Computed values

At the DFT (r2SCAN) level, K2BaPbF8 (P2/m) shows a V/N of 17.7 Å³ per atom.
At the DFT (r2SCAN) level, rhombohedral K3LaIr6O19 (R3) shows a V/N of 14.2 Å³ per atom.
According to r²SCAN+rVV10, monoclinic KTl3U2Te6 (C2/m) has a V/N of 36.3 Å³ per atom.
At the DFT (r2SCAN) level, monoclinic LaHf4Mo2 (C2/m) (spin polarisation off) shows a V/N of 21.8 Å³ per atom.
According to hybrid DFT (HSE06), rhombohedral CuCrTe2 (R-3m) (under 8 GPa pressure) (remark: doubtful: it relaxed to a cell whose proportions differ from the given one's by over 8%) has a V/N of 24.1 Å³ per atom.
According to DFT (r2SCAN), tetragonal VPd14Zn (P4/mmm) has a V/N of 14.7 Å³ per atom.
At the rigid-ion Morse (force field) level, rocksalt zinc oxide (Fm-3m) (under biaxial strain of +0.75% in the (110) plane) shows a V/N of 9.1 Å³ per atom. Measurements on unstrained ZnO (P63mc) find a volume of 11.90 Å³/atom (293 K, diffraction).
According to DFT (LDA), rocksalt mercury sulfide (Fm-3m) has a V/N of 19.7 Å³ per atom. As measured, HgS (F-43m) has a volume of 25.05 Å³/atom (diffraction).
According to DFT (r2SCAN), orthorhombic GaAl3Sb3As (Pmm2) (under biaxial strain of -1.5% in the (100) plane) has a V/N of 27.1 Å³ per atom.
According to DFT (r2SCAN), tetragonal Ti4O3NF4 (P4/mmm) has a V/N of 10.7 Å³ per atom.
According to SevenNet-l3i5 (machine-learned potential), Ti3FeIrGa3 (P-6) has a V/N of 14.9 Å³ per atom.
At the DFT (r2SCAN) level, Ge2Si5C (P3m1) (at 3 GPa) shows a V/N of 17.6 Å³ per atom.
According to DFT (r2SCAN), orthorhombic Zr3Ga5 (Cmcm) has a V/N of 17.7 Å³ per atom.
According to PET-OMAD-S (machine-learned potential), güggenite (MgCu2O3) (uniaxial strain ε = +1% along [100]) has a V/N of 9.9 Å³ per atom. Experiment gives unstrained MgCu2O3 (Pmmn) a volume of 9.94 Å³/atom (diffraction).
According to hybrid DFT (HSE06), Ba2CaMoO6 (C2/m) has a V/N of 14.7 Å³ per atom. Measurements on Ba2CaMoO6 (Fm-3m) find a volume of 14.71 Å³/atom (diffraction).
According to DFT (r2SCAN), BaSn2O3 (C2/c) (at 0.5 GPa) has a V/N of 20.7 Å³ per atom.